First-principles data

| compound | symmetry | case | method | theoretical direct gap E$_g$,dir [eV] | measured |
|---|---|---|---|---|---|
| wurtzite GaN | - | - | DFT (r2SCAN) | 2.514 | band gap = 3.39 eV (2H, direct) |
| MgGeN$_2$ | P3m1 | uniaxial strain ε = -0.8% along [0001] | hybrid DFT (HSE06) | 1.208 | MgGeN2 (Pna21): band gap = 4.28 eV (film, optical transmittance) |
| α-Li$_2$O | - | shear strain of +0.75% between the [001] and [110] directions | GW (G0W0@PBE) | 7.857 | - |
| HfZrO4 | Pc | - | PBE0@PBE | 6.982 | - |